Computed values

| Formula | Symmetry | System | experiment | Theory | Remark | Result |
|---|---|---|---|---|---|---|
| orthorhombic C15H6CuN7S | #31 | - | - | r2SCAN with spin–orbit coupling | - | VB spin splitting 0.00 meV; conduction band spin-splitting energy 3 meV |
| hexagonal YPd2B | #180 | - | - | DFT (r2SCAN) | - | color coordinate L* 75; CIELAB red-green coordinate a* 1; b* 3; colour coordinate C* (CIELAB) 3 |
| Sc6GaS4 | Cmcm | - | - | DFT (r2SCAN) | - | scandium 3d density of states at the Fermi energy per eV per scandium atom 0.81; gallium 4s density of states at the Fermi energy per eV per gallium atom 0.015; gallium 4p density of states at the Fermi energy per eV per gallium atom 0.20; sulfur 3p density of states at the Fermi energy per eV per sulfur atom 0.043 |
| Rb2LiPuBr6 | P21/c | - | - | r2SCAN+rVV10 | - | E_form -1.94 eV atom⁻¹ |
| In6NP5 | Pmm2 | - | - | DFT (PBEsol) | - | E_form -0.11 eV atom⁻¹ |
| monoclinic BaB2S4 | #9 | at T = 600 K | - | DFT (r2SCAN) | - | κ_ph 0.82 W/m-K; isotopically pure lattice thermal conductivity 0.84 W/m-K; phonon thermal conductivity for a grain size of 100 nm 0.74 W/m-K; lattice thermal diffusivity 0.47 mm²/s; constant-volume heat capacity 1.76 MJ/(m³ K); heat-capacity-weighted mean anharmonic linewidth relative to frequency (%) 5.6 |
| monoclinic ordered PbZr0.75Ti0.25O3 | #6 | - | - | DFT (r2SCAN) | - | K_0 126 GPa |
| (100) tetragonal MgZn2WN4 surface | #121 | 11.7 Å thick | - | DFT (r2SCAN) | - | surface IP 5.92 eV |
| CrRu2Pb | R-3m | - | - | PBEsol+DMFT | - | max. long-lived d moment (PM state) 2.863 μ_B; max. instantaneous d moment 3.217 μ_B |
| orthorhombic LaVO4 | #63 | - | LaVO4 (P21/c): volume 13.90 Å³/atom (293 K, diffraction) | DFT (r2SCAN) | - | mean atomic volume 15.0 Å^3/atom |
| tetragonal HfTi8 | #139 | - | - | DFT (r2SCAN) | - | Im ε_inter at ħω = 3 eV 18; Im ε_inter at ħω = 5 eV 6.0 |
| In4Al2NP5 | Pm | Ge substituting for P (site 4 of 5), 1 in 10 | - | DFT (r2SCAN) | doubtful: the moment doesn't fit the electron count, so bands are partly filled on this k-mesh | total spin moment per cell 0.641 μ_B; maximum site-projected spin moment 0.150 μ_B |
| (100) orthorhombic SrSc2O4 surface | #63 | top layer SrSc2O4, then SrSc2O4, from the bulk band edges | - | hybrid DFT (HSE06) | - | surface IP 6.11 eV |
| tetragonal Hf4MnRh3 | #123 | uniaxially strained by +2.4% along [110], zero transverse strain | - | DFT (r2SCAN) | doubtful | total energy per atom referenced to zero strain 7.922 meV per atom |
| tetragonal Hg5Sn3 | #123 | - | - | MS2 | doubtful: it includes the strain energy of another functional's geometry | E_form 0.02 eV atom⁻¹ |
| tetragonal BaMgPF | #129 | - | - | DFT (r2SCAN) | - | shear modulus 31 GPa; Young's modulus 78 GPa |
| Cs2MnSiSe4 | Fddd | - | - | r2SCAN+rVV10 shifted to the HSE06 gap | - | direct absorption onset at α = 1 μm⁻¹ 3.42 eV; computed E_onset − E_g 0.23 eV; direct absorption onset at α = 10 μm⁻¹ 4.22 eV; α at 589 nm (direct transitions only) 0.00 per μm; limiting efficiency of a 0.5-micrometre-thick solar cell based on the direct absorption spectrum 1.6 % |
| L12 Ni3Fe | - | +1.2% biaxial strain parallel to (001) | unstrained Ni3Fe (Pm-3m): ordered moment 2.97 μB (for Fe, neutron diffraction) | hybrid DFT (HSE06) | - | mean density of states in a window of roughly ±0.2 eV centred on E_F 0.165 states/eV per atom; spin polarization near the Fermi level 33.21 %; maximum site-projected spin moment 3.576 μ_B; total energy per atom referenced to zero strain 2.334 meV per atom; average of the two in-plane principal stresses (tension taken as positive) 2.754 GPa |
| (100) tetragonal BaCaZn surface | #107 | 13.5 Å thick | - | hybrid DFT (HSE06) | - | mean density of states in a window of roughly ±0.2 eV centred on E_F 0.856 states/eV per atom |
| tetragonal HfPSe | #129 | - | - | r2SCAN+rVV10 | - | closest P–P contact distance 2.51 angstrom; closest Hf–P contact distance 2.63 angstrom; closest Hf–Se contact distance 2.79 angstrom |
| orthorhombic Sm2SnS5 | #55 | at T = 600 K | - | DFT (r2SCAN) | - | a-axis κ_ph within one 100 nm crystallite 1.1 W/m-K; intragranular κ_lat along the b axis (grain size 100 nm) 1.4 W/m-K; intragrain lattice thermal conductivity along c for a grain size of 100 nm 1.9 W/m-K |
| rhombohedral Ca3Mg7Cu2 | #166 | - | - | DFT (r2SCAN) | - | copper 3d occupation number per atom 9.9; centroid of the occupied Cu 3d PDOS (E_F = 0) -3.03 eV |
| rhombohedral GaCrF6 | #155 | - | - | r2SCAN+U | - | calculated density 4.22 g cm⁻³; energy above the lowest-energy combination of other phases 0 meV per atom |
| AlBrI2 | P-1 | at 4 GPa | - | evGW@r2SCAN | - | computed band gap 4.86 eV |
| tetragonal La4CuAu2Sb8 | #121 | - | - | r2SCAN+rVV10 | - | average partial charge on lanthanum by Bader partitioning 1.53 e; average partial charge on copper by Bader partitioning 0.00 e; average partial charge on gold by Bader partitioning -0.85 e; average partial charge on antimony by Bader partitioning -0.55 e |
| monoclinic Cu2HgSiTe2S2 | #5 | - | - | HSE06 with spin–orbit coupling | - | thermoelectric power of the undoped crystal at 600 K -362 uV/K; thermoelectric power of the undoped crystal at 900 K -287 uV/K |
| TbNiC2 | Amm2 | - | - | DFT (r2SCAN) | - | superconducting critical temperature T_c at μ* = 0.10 without 4f magnetic moments 4.0 K; superconducting critical temperature T_c at μ* = 0.16 without 4f magnetic moments 1.5 K |
| CaY4Rh5 | P4/mmm | - | - | DFT (r2SCAN) | metallic, and in good metals electrons carry most of the heat | K/μ 2.74; longitudinal acoustic velocity 4.50 km s⁻¹; v_t 2.23 km s⁻¹; average sound speed v_avg 2.50 km s⁻¹; Θ_D 275 K; κ_min 0.68 W/m-K |
| orthorhombic Ba3TeS2 | #71 | - | - | r2SCAN+rVV10 | - | hole effective mass along [100] 0.37 m₀; c-axis hole effective mass 1.1 m₀; m*_h,b 2.0 m₀ |
| orthorhombic TlGaTeS | #69 | - | - | DFT (r2SCAN) | - | total magnetic moment per atom 0.00 μ_B/atom |
| monoclinic Zr3TiCo3 | #12 | - | - | DFT (r2SCAN) | - | elastic tensor component C44 56.4 GPa; elastic tensor component C55 35.4 GPa; elastic tensor component C66 60.8 GPa; elastic tensor component C15 2.2 GPa; elastic tensor component C25 -1.1 GPa; elastic tensor component C35 -2.9 GPa |
| orthorhombic SiOS | #20 | - | - | vdW-DF-cx | - | total magnetic moment per atom 0.00 μ_B/atom |